Static dielectric constant: calculated and measured

### perovskite YTiO3 (Pnma)
| source | value | notes |
|---|---|---|
| PBEsol+U | 19.7 | calculated |
| measured | 13.6 | orthorhombic GdFeO3-type perovskite, single crystal, along a, 25 K, far-infrared spectroscopic ellipsometry |

### CdSnP2 chalcopyrite
| source | value | notes |
|---|---|---|
| LDA | 15.9 | calculated |
| PBE0 | 12.1 | calculated |
| HSE | 12.4 | calculated |
| measured | 11.8 | chalcopyrite |

### RbHSO4 (P21/c)
| source | value | notes |
|---|---|---|
| r²SCAN | 5.48 | calculated |
| measured | 7 | 298 K, eps11, at 100 kHz |
| measured | 10 | 298 K, epsilon33 component, at 100 kHz |
| measured | 8 | 298 K, eps22, at 100 kHz |

### thenardite (Na2SO4)
| source | value | notes |
|---|---|---|
| PBE0 | 5.76 | calculated |
| r²SCAN | 5.3 | calculated |
| GGA-PBE | 5.988 | calculated |
| measured | 7.9 | 298 K |

### magnesite (MgCO3) (R-3c)
| source | value | notes |
|---|---|---|
| LDA | 6.59 | calculated |
| GGA-PBEsol | 6.752 | calculated |
| HSE | 6.7 | calculated |
| measured | 8.1 | 291 K, at 0.2 MHz |
| measured | 6.61 | powder, coaxial line at 900 MHz |

### cubic HfO2 (Fm-3m)
| source | value | notes |
|---|---|---|
| GGA-PBE | 38.66 | calculated |
| GGA-PBEsol | 33.77 | calculated |
| r²SCAN | 34.8 | calculated |
| measured | 22 | single crystal, 298 K, stabilized with 15% yttria |

### cubic Tb2O3
| source | value | notes |
|---|---|---|
| r²SCAN | 13.1 | calculated |
| measured | 13.3 | cubic, bulk value |